First-principles data

Formula & Symmetry & System & Method & Volume per atom [Å3/atom] & expt. \\
\hline
bismuth platinum tantalum oxide (Bi$_{3}$PtTa$_{12}$O$_{36}$) & P1 & - & r2SCAN & 13.0 & - \\
gadolinium scandium sulfide (GdScS$_{3}$) & Pnma & - & B3LYP & 22.4 & volume = 21.24 Å³/atom (diffraction) \\
CdGaSbSe & R3m & -1% biaxial strain in the (0001) plane & PBEsol & 27.9 & - \\
PaPu4S5 & P-1 & - & r2SCAN & 21.9 & - \\
In$_{3}$Ga$_{3}$P$_{4}$Sb$_{2}$ & P3m1 & - & PBEsol & 25.5 & - \\
Ba$_{0.1}$Sr$_{0.9}$MoO$_{4}$ & I4$_{1}$/a & random substitutional alloy & r2SCAN & 14.8 & - \\
calcium lead hydride (Ca$_{3}$PbH$_{2}$) & Cmcm & - & HISS & 22.4 & volume = 22.45 Å³/atom (296 K, diffraction) \\
indium aluminum arsenide (In$_{2}$AlAs$_{3}$) & C222$_{1}$ & - & r2SCAN & 26.4 & - \\
KNa2TaS4 & Pmn21 & - & r²SCAN+rVV10 & 25.6 & - \\
TlGa$_{25}$SbAs$_{25}$ & P1 & - & r²SCANh & 23.0 & - \\
ordered Mg$_{0.75}$Zn$_{0.25}$O & Pm$\bar{3}$m & +1% biaxial strain in the (001) plane & N12 & 9.3 & - \\
LiFeP$_{3}$O$_{9}$ & P2$_{1}$2$_{1}$2$_{1}$ & - & r²SCAN+U & 11.3 & - \\